Simulation summary

V2WSi6 in C222; rMS-RPBEl; density of electronic states g(E) within roughly 0.2 eV on either side of the Fermi level: 0.443 states/eV per atom
Zn4SnSe5 in I4/mmm; DFT (r2SCAN); density of electronic states g(E) within roughly 0.2 eV on either side of the Fermi level: 0.190 states/eV per atom
YZr3 in Pmm2; LDA (VWN) (remark: doubtful: the average over energy may be far from the value at the Fermi level itself, and can even change the other way); density of electronic states g(E) within roughly 0.2 eV on either side of the Fermi level: 0.988 states/eV per atom; Fermi-surface average of v_F: 2.501 10⁵ m/s
Mn3Si in P6_3/mmc, spins 120° order; DFT (r2SCAN); density of electronic states g(E) within roughly 0.2 eV on either side of the Fermi level: 0.338 states/eV per atom; largest atomic spin magnetic moment: 3.215 Bohr magnetons [experimental value: Mn3Si (DO3, Fm-3m): ordered moment = 1.72 μB (for Mn, B site)]
VZr2CN2 in Imm2; TM; density of electronic states g(E) within roughly 0.2 eV on either side of the Fermi level: 0.509 states/eV per atom
SnGe in R-3m, at 2 GPa; MS0; density of electronic states g(E) within roughly 0.2 eV on either side of the Fermi level: 0.149 states/eV per atom
Ga3PBi2 in P3m1; SCAN; density of electronic states g(E) within roughly 0.2 eV on either side of the Fermi level: 0.126 states/eV per atom
PbNbF6 in Fm-3m; DFT-PBEsol (remark: doubtful: the average over energy may be far from the value at the Fermi level itself, and can even change the other way); density of electronic states g(E) within roughly 0.2 eV on either side of the Fermi level: 1.839 states/eV per atom
Cu7Al in Fm-3m, on the lattice of Rh7Al; optB88-vdW; density of electronic states g(E) within roughly 0.2 eV on either side of the Fermi level: 0.268 states/eV per atom
Au2In2Sb in P3m1; DFT (r2SCAN); density of electronic states g(E) within roughly 0.2 eV on either side of the Fermi level: 0.376 states/eV per atom
Zr2NbIn in P4/mmm; DFT (LDA); density of electronic states g(E) within roughly 0.2 eV on either side of the Fermi level: 0.980 states/eV per atom; Fermi-surface average of v_F: 3.497 10⁵ m/s
HfTiMnRu in P4mm; r2SCAN+rVV10; density of electronic states g(E) within roughly 0.2 eV on either side of the Fermi level: 0.538 states/eV per atom; Fermi-surface average of v_F: 4.564 10⁵ m/s; spin polarization P close to the Fermi level: -58.40 %; largest atomic spin magnetic moment: 1.477 Bohr magnetons
Ca2LaY in P4mm; DFT-PBEsol; density of electronic states g(E) within roughly 0.2 eV on either side of the Fermi level: 1.343 states/eV per atom; Fermi-surface average of v_F: 1.854 10⁵ m/s; Hill shear modulus: 13.32 GPa; polycrystalline Young's modulus (Hill): 33.86 GPa; elastic constant C11: 47.65 GPa; elastic constant C12: 5.63 GPa
ZrSnTe4 in Imm2; DFT (r2SCAN); density of electronic states g(E) within roughly 0.2 eV on either side of the Fermi level: 0.298 states/eV per atom
FePd in R-3m; DFT (r2SCAN); density of electronic states g(E) within roughly 0.2 eV on either side of the Fermi level: 0.832 states/eV per atom; Fermi-surface average of v_F: 4.082 10⁵ m/s; spin polarization P close to the Fermi level: -69.07 %; largest atomic spin magnetic moment: 3.106 Bohr magnetons [experimental value: FePd (P4/mmm): ordered moment = 3.01 μB (powder, for Fe, neutron diffraction at room temperature)]
TaSiAs in P4/nmm; MS2; density of electronic states g(E) within roughly 0.2 eV on either side of the Fermi level: 0.240 states/eV per atom
Al3Mo2Cu in P4/mmm, +2% biaxial strain in the (001) plane, other dimensions held; DFT (r2SCAN); density of electronic states g(E) within roughly 0.2 eV on either side of the Fermi level: 0.522 states/eV per atom; strain-induced change in total energy: 11.53 meV per atom; average in-plane stress (tensile positive): 5.924 GPa
Rh4NiCu5 in P3m1; hybrid DFT (HSE06); density of electronic states g(E) within roughly 0.2 eV on either side of the Fermi level: 0.413 states/eV per atom; spin polarization P close to the Fermi level: -10.29 %; largest atomic spin magnetic moment: 1.185 Bohr magnetons
AgZr6Al in P4/mmm; DFT-PBEsol; density of electronic states g(E) within roughly 0.2 eV on either side of the Fermi level: 0.941 states/eV per atom; Hill shear modulus: 42.92 GPa; polycrystalline Young's modulus (Hill): 113.5 GPa; elastic constant C11: 149.8 GPa; elastic constant C12: 83.32 GPa; elastic constant C13: 87.14 GPa
In4BSb5 in Imm2, +1% biaxial strain in the (001) plane; DFT (r2SCAN); density of electronic states g(E) within roughly 0.2 eV on either side of the Fermi level: 0.034 states/eV per atom; strain-induced change in total energy: 1.424 meV per atom; average in-plane stress (tensile positive): 0.718 GPa
YAgAl in Imm2; DFT-PBEsol; density of electronic states g(E) within roughly 0.2 eV on either side of the Fermi level: 0.562 states/eV per atom; Hill shear modulus: 43.44 GPa; polycrystalline Young's modulus (Hill): 111.2 GPa; VRH Poisson's ratio: 0.280; speed of sound (longitudinal, polycrystalline): 4.894 km/s; polycrystalline transverse sound velocity: 2.706 km/s
PbZnSe2, sheet, two layers, parallel, Se over a hollow; rev-vdW-DF2; density of electronic states g(E) within roughly 0.2 eV on either side of the Fermi level: 0.387 states/eV per atom; interlayer binding energy of the bilayer: 0.478 J m⁻²
Zr8Sn in I4/mmm, (110)-oriented surface, 13.6 Å film; DFT-PBEsol; density of electronic states g(E) within roughly 0.2 eV on either side of the Fermi level: 1.568 states/eV per atom
IrNi2Ge4 in R-3m; DFT (r2SCAN); density of electronic states g(E) within roughly 0.2 eV on either side of the Fermi level: 0.324 states/eV per atom